Computed values

We ran DFT (r2SCAN) on K3AlF6 (I4/mmm) (remark: doubtful) and found that its orientationally averaged effective hole mass (harmonic average) is 5.907 m_0.
When Ba2LuFeO6 (Fm-3m) is calculated with r²SCAN+SOC, the MAE/V is -0.078 MJ/m³ and the anisotropy energy E_ani is -0.066 meV per magnetic atom.
When Ga1 Rh3 Y2 (R-3m, #166) is calculated with DFT (r2SCAN), the stiffness coefficient c11 is 229 GPa, the stiffness coefficient c12 is 74.3 GPa, the stiffness coefficient c13 is 106 GPa, the stiffness coefficient c33 is 251 GPa, the stiffness coefficient c44 is 33.4 GPa and the stiffness coefficient c14 is 12.6 GPa.
We ran rigid-ion Morse (force field) on O7 Si2 Sr1 Zr1 (C2, #5) and found that its Voigt–Reuss–Hill shear modulus is 63.80 GPa, its Young's modulus (Voigt–Reuss–Hill average) is 167.2 GPa, its Poisson's ratio (Voigt–Reuss–Hill average) is 0.311, its longitudinal sound speed in the polycrystalline material is 7.616 km/s, its speed of sound (shear waves, polycrystal) is 3.991 km/s and its ΘD (elastic) is 564.1 K.
When Al on Si's site next to C on N's site in Si2N2O (Cmc21) is calculated with hybrid DFT (HSE06) (remark: shallow levels aren't counted), the most negative thermodynamically stable charge state is -2 e.
We ran r²SCAN+U on As2 Ba1 Cr1 O8 (C2/m, #12) (at T = 300 K) and found that its median free path ℓ of the phonons that carry heat is 3.6 nm, its median phonon group velocity (heat-carrying modes) is 2.5 km/s and its median phonon scattering time for heat-carrying modes is 1.5 ps.
When Fe2RuGa (P4/mmm) is calculated with DFT (r2SCAN), the intraband plasma frequency is 4.72 eV, the vF,rms is 4.88 ×10⁵ m/s, the product of resistivity and mean free path is 11.8 ×10⁻¹⁶ Ω m², the min. plasma freq. is 4.00 eV, the maximum plasma frequency is 5.04 eV and the figure of merit ρλ along the optimal transport axis is 10.6 ×10⁻¹⁶ Ω m².
We ran DFT (r2SCAN) on La2 Si6 Zn3 (Cmcm, #63) and found that its worst-axis resistivity scaling figure of merit ρ0 × λ is 70.9 ×10⁻¹⁶ Ω m².
We ran r²SCAN+rVV10 on RbLiTcCl6 (P-31c) and found that its E_above_hull is 57 meV per atom, its cohesive energy (E_coh) is 3.49 eV per atom and its crystallographic density Dx is 2.65 g cm⁻³.
We ran DFT (r2SCAN) on Ga3 Ir4 Sc1 Y2 (P-4m2, #115) and found that its volume is 18.6 Å³ per atom.
We ran DFT (r2SCAN) on HfNbMoIr (F-43m) and found that its density of states at the Fermi level with spin-orbit coupling is 0.24 per eV per atom.
We ran vdW-DF2 on orthorhombic PbBr2 and found that its unit-cell edge length a is 8.369 angstrom, its unit-cell edge length b is 4.905 angstrom and its lattice constant c is 10.125 angstrom. In experiments on it, a = 8.059, b = 4.732, c = 9.54 Å (diffraction, on the paper's own axes).